We ran r2SCAN+rVV10 with HSE06 band edges on a zircon-type ZrSiO₄ (110)/hexagonal BaAgSb (10-10) junction and found that its valence band lineup (film measured from the substrate) is -5.52 eV and its conduction band lineup (film measured from the substrate) is 0.62 eV.

When a (001)-oriented orthorhombic TaCrP surface in Pnma, no. 62 (Ta termination above P) is calculated with DFT-r2SCAN, the out-of-plane displacement of outer tantalum atoms (positive away from the slab centre) is -0.18 Å.

When n-type carriers in spinel MgSc₂Se₄ in Fd-3m, no. 227 is calculated with r2SCAN with spin–orbit coupling, the Seebeck coefficient at 600 K and a carrier concentration of 1e+18 cm⁻³ is -532 μV K⁻¹, the Seebeck coefficient at 600 K and a carrier concentration of 1e+19 cm⁻³ is -338 μV K⁻¹, the Seebeck coefficient at 600 K and a carrier concentration of 1e+20 cm⁻³ is -178 μV K⁻¹ and the Seebeck coefficient at 600 K and a carrier concentration of 1e+21 cm⁻³ is -91 μV K⁻¹.

Experiment gives FeO (Fm-3m) an ordered moment of 4.03 μB (for Fe, for the composition Fe₀.₉₉O, at 8 K, by neutron diffraction, on a powder). We ran r2SCAN+U on monoclinic FeO in C2/c, no. 15 and found that its maximum atomic magnetic moment μ_max is 3.35 μB, its saturation magnetisation μ_0M_s is 0.00 T and its magnetic energy difference ΔE = E_other − E_FM (lowest-energy other order) is -60 meV per magnetic atom.